{"formula": "B4C", "sg": "Cm", "xc": "r²SCAN", "stiffness matrix element C44 [GPa]": 216, "stiffness matrix element C55 [GPa]": 205, "stiffness matrix element C66 [GPa]": 197, "stiffness matrix element C15 [GPa]": -34.6, "stiffness matrix element C25 [GPa]": 49.7, "stiffness matrix element C35 [GPa]": 36.6}
{"formula": "orthorhombic Pd2Au3", "sg": "Cmcm, no. 63", "xc": "r²SCAN", "average Bader volume of Pd [Å³]": 15.2, "average Bader volume of Au [Å³]": 17.3}
{"formula": "orthorhombic Lu2S2Te", "sg": "Immm, no. 71", "xc": "WC", "computed bandgap energy [eV]": 1.58}
{"formula": "monoclinic Ba3Ta2S8", "sg": "P2/m, no. 10", "xc": "r²SCAN+rVV10", "heat of formation [eV/atom]": -1.83}
{"formula": "junction between Ga0.875In0.125N and Ga0.0625Al0.9375N on GaN(0001)", "xc": "HSE06 + SOC", "remark": "this method failed a lab check: barrier for holes", "valence-band edge of Ga0.875In0.125N above that of Ga0.0625Al0.9375N [eV]": 0.608}
{"formula": "pyrochlore Pr2Zr2O7", "xc": "r²SCAN shifted to the HSE06 gap", "remark": "4f levels left out", "static index of refraction (electronic only)": 2.03, "high-frequency relative permittivity": 4.12, "real part of the complex refractive index at 589 nm": 2.07, "Abbe coefficient": 40, "energy at which direct absorption first reaches 1 per micrometre [eV]": 5.89, "computed optical absorption onset relative to Eg [eV]": 0.61}
{"formula": "monoclinic Mg3ZnO4", "sg": "Cm, no. 8", "case": "electron carriers", "xc": "r²SCAN + SOC", "Seebeck coefficient S at T = 900 K and doping concentration 1e+18 cm⁻³ [uV/K]": -496, "Seebeck coefficient S at T = 900 K and doping concentration 1e+19 cm⁻³ [uV/K]": -301, "Seebeck coefficient S at T = 900 K and doping concentration 1e+20 cm⁻³ [uV/K]": -127}
{"formula": "trigonal LiYbAlF6", "sg": "P-31c, no. 163", "xc": "r²SCAN", "lithium electric field gradient (Vzz) [×10²¹ V/m²]": 0.00, "aluminum electric field gradient (Vzz) [×10²¹ V/m²]": 0.081, "η of the EFG at Al": 0.00, "absolute value of the nuclear quadrupole coupling constant of aluminum [MHz]": 0.289, "highest nuclear quadrupole resonance frequency of aluminum [MHz]": 0.087, "fluorine electric field gradient (Vzz) [×10²¹ V/m²]": 6.02}
{"formula": "triclinic Ag3Cr(NH3)6(CN)6·2H2O", "sg": "P-1, no. 2", "xc": "r²SCAN+rVV10", "logarithmic volume derivative of the magnetic moment": 0.02, "incompressibility K [GPa]": 19.0}
{"formula": "monoclinic C5H11MnNO6", "sg": "Cc, no. 9", "xc": "r²SCAN+U+rVV10", "AFM–PM transition temperature TN [K]": 9.3, "TMF [K]": 13, "Weiss temperature [K]": -13, "spin wave (SW) bandwidth WSW [meV]": 1.4, "spin-wave velocity vsw (maximum) [km/s]": 0.77, "experiment": "Néel temperature = 8.5 K (roughly, by magnetometry)"}
{"formula": "hexagonal PrRe2", "sg": "P6_3/mmc, no. 194", "xc": "r²SCAN", "Pr 5d orbital occupancy per atom": 2.4, "mean energy of the filled praseodymium 5d states measured from the Fermi level [eV]": -2.41, "Re 5d orbital occupancy per atom": 5.9, "mean energy of the filled rhenium 5d states measured from the Fermi level [eV]": -2.55}
{"formula": "SrScO(BO3)", "sg": "Pnma", "xc": "r²SCAN", "dNN(B–O) [Å]": 1.36, "dNN(Sc–O) [Å]": 2.08, "dNN(Sr–O) [Å]": 2.46}
{"formula": "orthorhombic LuPdGa2", "sg": "Cmcm, no. 63", "xc": "r²SCAN", "stiffness matrix element C44 [GPa]": 68.9, "stiffness matrix element C55 [GPa]": 84.7, "stiffness matrix element C66 [GPa]": 42.4}
{"formula": "rhombohedral BaHg(SeO4)2", "sg": "R-3, no. 148", "xc": "r²SCAN", "electron effective mass for density of states calculations [mₑ]": 0.50, "NC (300 K) [cm^-3]": 8.8e+18, "energy distance from the lowest conduction band to the next [eV]": 2.34, "valence-band hole effective mass [mₑ]": 3.5, "mdh* [mₑ]": 7.6, "NV (300 K) [cm^-3]": 5.2e+20}
{"formula": "monoclinic KCaCrO4", "sg": "P2_1/m, no. 11", "xc": "HSE06", "computed bandgap energy [eV]": 2.24}
{"formula": "monoclinic RbHgMnCl5", "sg": "C2/c, no. 15", "xc": "r²SCAN+U+rVV10", "separation of the two highest valence bands in the VBM spin channel [eV]": 0.07}
{"formula": "Eu2BN2Br", "sg": "R-3m", "xc": "r²SCAN", "magnetic moment [Bohr magnetons per atom]": 2.33}
{"formula": "tetragonal Cu2MgSnTe4", "sg": "I-42m, no. 121", "case": "electron carriers", "xc": "r²SCAN + SOC", "remark": "The undoped crystal's own electrons and holes change the coefficient by 10 μV/K or more up to 10¹⁹ per cm³ at 600 K and up to 10²⁰ at 900 K, and the second set's often at heavier doping and lower temperature too. Those values hang on the gap, and on giving electrons and holes the same relaxation time. r2SCAN usually makes a gap too narrow. HSE06 gives these bands a gap of 0.75 eV", "largest ratio of power factor to scattering time at 600 K with a thermopower of at least 100 μV/K in magnitude [×10¹⁰ W/(m K² s)]": 14}
{"formula": "L21 AgAuZn2", "xc": "r²SCAN", "λ at the reflectance dip [nm]": 530, "reflectivity at the dip [%]": 48}
{"formula": "orthorhombic KAlS2", "sg": "Ama2, no. 40", "xc": "LDA", "remark": "doubtful", "directional harmonic mean hole mass ⟨1/mh*⟩⁻¹ [mₑ]": 1.794}
{"formula": "Im-3m Na(110) on P63/mmc MoS2(0001)", "xc": "r²SCAN+rVV10", "remark": "this method failed a lab check: work of separation", "work of separation W_sep [J/m^2]": 0.75}
{"formula": "CuBSe0.75S1.25", "sg": "I-42d, no. 122", "case": "chemically disordered alloy", "xc": "HSE06", "Ec(k ≈ (0.23, 0, 1)) − E_VBM [eV]": 2.81, "Ec(k ≈ (0.63, 0, 0)) − E_VBM [eV]": 2.94}
{"formula": "CrTaSe5", "sg": "P21/m", "xc": "r²SCAN+rVV10", "chromium electric field gradient (Vzz) [×10²¹ V/m²]": 2.06, "η of the EFG at Cr": 0.04, "absolute value of the nuclear quadrupole coupling constant of chromium [MHz]": 7.46, "highest nuclear quadrupole resonance frequency of chromium [MHz]": 3.73, "tantalum electric field gradient (Vzz) [×10²¹ V/m²]": 4.87, "η of the EFG at Ta": 0.20}
{"formula": "orthorhombic AgMgPt2O6", "sg": "Cmmm, no. 65", "case": "for T = 600 K", "xc": "r²SCAN", "phonon frequency below which 50% of the heat is carried for a grain size of 100 nm [cm-1]": 103, "phonon frequency below which 90% of the heat is carried for a grain size of 100 nm [cm-1]": 334}